Q: What does r2SCAN+SOC give for CuHg2AlS4 (I-42m)?
A: The atomic volume is 21.8 Å^3/atom.

Task: estimate the r²SCAN result for the rubidium mercury oxide Rb2HgO2 (I4/mmm).
Answer: highest phonon frequency ω_max 689 cm-1, highest zone-center longitudinal optical phonon frequency 689 cm-1, average phonon frequency ⟨ω⟩ 182 cm-1, Θ_D from the first moment of the phonon DOS 348 K, widest phononic band gap 322 cm-1 and zero-point energy 33.8 meV/atom

Task: estimate the r²SCAN result for Ba2Si2O5(OH)2·H2O (Fdd2).
Answer: number of electrons in occupied 5p states per Ba atom 5.9, occupied Ba 5p band center relative to the valence band maximum -9.85 eV, number of electrons in occupied 1s states per H atom 0.4, occupied H 1s band center relative to the valence band maximum -6.10 eV, number of electrons in occupied 3p states per Si atom 0.9 and occupied Si 3p band center relative to the valence band maximum -3.73 eV

Task: estimate the r²SCAN result for the Mg-Zr-Pt compound Mg2ZrPt9 (P4/mmm).
Answer: reflectance trough wavelength 720 nm and reflectivity at the bottom of the spectral dip 53 %

Q: What does r²SCAN give for FeRh4In3 (P4/mmm)?
A: The single-crystal elastic constant C11 is 268 GPa, the single-crystal elastic constant C12 is 120 GPa, the single-crystal elastic constant C13 is 157 GPa, the single-crystal elastic constant C33 is 221 GPa, the single-crystal elastic constant C44 is 94.7 GPa and the single-crystal elastic constant C66 is 86.0 GPa.

Q: What does r²SCAN give for Mg2Cu6Al5 (Pm-3)?
A: The reflectance at a wavelength of 450 nm is 69 %, the reflectance at a wavelength of 550 nm is 64 %, the reflectance at a wavelength of 633 nm is 59 % and the reflectance at a wavelength of 650 nm is 59 %.

Q: What does r2SCAN+rVV10 give for amorphous Y2O3-Al2O3-HfO2-Ta2O5 (29.1 mol% HfO2, 25.6 mol% Al2O3 and 11.1 mol% Ta2O5, balance Y2O3) (remark: a learned potential made the glass)?
A: The mass density is 6.101 g cm⁻³, the Young's modulus is 136.649 GPa, the mean number of nearest neighbours around a cation is 5.909, the mean bond length is 2.122 Å and the formation energy is -3.557 eV per atom.

Q: What does GGA-PBEsol give for the calcium indium gallium arsenide Ca2InGaAs2 (P4mm) (at a pressure of 3 GPa)?
A: The lowest ω_opt(Γ) (< 0 if imaginary) is 47.07 cm-1.

Task: estimate the r²SCAN result for BaZn2As2O8 (P2_1/c).
Answer: number of electrons in occupied 4p states per As atom 1.2, occupied As 4p band center relative to the valence band maximum -4.38 eV, number of electrons in occupied 2p states per O atom 5.1 and occupied O 2p band center relative to the valence band maximum -2.17 eV

Task: estimate the r2SCANh result for the rubidium lanthanum tantalum oxide RbLaTa2O7 (P4/mmm).
Answer: calculated minimum vertical gap between the valence and conduction bands 3.86 eV, calculated E_g^SOC 3.69 eV, ρ 6.90 g cm⁻³ and energy above the lowest-energy combination of other phases 13 meV/atom
Measurements on it find a band gap of 3.88 eV (powder, diffuse reflectance).

Q: What does r²SCAN give for the (110) surface of Cs4VSe4 (I41/acd)?
A: The surface energy γ is 0.21 J m-2.

Q: What does r²SCAN give for the yttrium actinium sulfide Y2AcS4 (Cmcm)?
A: The V_zz(Y) is -1.59 ×10²¹ V/m², the (V_xx − V_yy)/V_zz at the Y site is 0.33, the V_zz(Ac) is 24.1 ×10²¹ V/m² and the (V_xx − V_yy)/V_zz at the Ac site is 0.76.

Task: estimate the PBEsol, with HSE06's band energies result for 3R-ZrCl2 (R3m) (remark: not converged).
Answer: momentum scattering time of holes 240 fs, mobility of holes in the c direction for tetragonal, trigonal or hexagonal symmetry 4 cm²/(V s), hole mobility μ_h along the most favorable axis, calculated with full matrix elements 1000 cm²/(V s), μ(m*_DOS/m_0)^(3/2) for holes 2300 cm²/(V s), ab-plane hole mobility μ_h for tetragonal, trigonal or hexagonal symmetry 1000 cm²/(V s) and c-axis electron mobility (tetragonal, trigonal or hexagonal) 84 cm²/(V s)

Q: What does r²SCAN give for YBO3 (P2_1)?
A: The bulk modulus B is 167 GPa.
In experiments on YBO3 (monoclinic pseudo-vaterite, C2/c), the bulk modulus is 164 GPa (high-pressure powder XRD).

Q: What does r2SCAN+rVV10 give for ScTaO4(010)/ZnV2O6(001)?
A: The interfacial work of separation is 1.13 J m-2, the closest atomic contact across the interface is 1.84 Å and the dipole-induced potential shift at the interface is -0.242 eV.

Q: What does HSE give for the strontium titanium molybdenum oxide Sr3Ti2MoO9 (C2/m)?
A: The calculated minimum vertical gap between the valence and conduction bands is 0.68 eV.

Q: What does r²SCAN give for the Ca-Pd-Pt compound Ca4PdPt (P4/mmm)?
A: The number of electrons in occupied 4d states per Pd atom is 9.7, the DOS-weighted average of E − E_F over occupied Pd 4d states is -3.00 eV, the number of electrons in occupied 5d states per Pt atom is 9.6 and the DOS-weighted average of E − E_F over occupied Pt 5d states is -3.11 eV.

Task: estimate the GGA-PBEsol result for the (101) surface plane of Ti-Nb-Ga compound TiNb2Ga4 (I4/mmm) (film thickness 12.6 Å).
Answer: surface energy γ 1.78 J m-2

Q: What does r²SCAN give for the barium zirconium oxide Ba4Zr3O10 (I4/mmm)?
A: The ΔE_f is -3.51 eV per atom.

Task: estimate the GGA-PBE result for Nb4AlC3 (P63/mmc).
Answer: atomic volume 13.0 Å^3/atom

Q: What does r2SCAN+rVV10 give for Nb3TeI7 (P63mc)?
A: The bulk-to-shear modulus ratio is 1.58, the v_l is 2.92 km s⁻¹, the S-wave velocity V_S is 1.71 km s⁻¹, the Debye velocity is 1.90 km s⁻¹, the Debye temperature T_D is 177 K and the minimum lattice thermal conductivity κ_min is 0.35 W/(m K).

Q: What does PBEsol on HSE06 bands + SOC give for AlPS4 (I222)?
A: The direction-averaged μ_e at room temperature is 40.56 cm²/(V s) and the hole mobility μ_h at room temperature (averaged over directions) is 19.86 cm²/(V s).

Task: estimate the r2SCAN+rVV10 shifted to the HSE06 gap result for the cesium lanthanum telluride CsLaTe2 (P6_3/mmc).
Answer: calculated E_onset − E_g 0.47 eV, optical absorption edge at 10 μm⁻¹ (direct transitions only) 2.86 eV, coefficient of direct absorption for 589 nm light 0.00 per μm and η_max of an ideal 0.5 μm thick solar cell (direct transitions only) 6.5 %

Q: What does r²SCAN give for the Mg-Mn-Pd compound Mg2MnPd6 (P4_2/mnm)?
A: The net magnetization is 0.39 T and the spin polarization P at the Fermi energy is -7 %.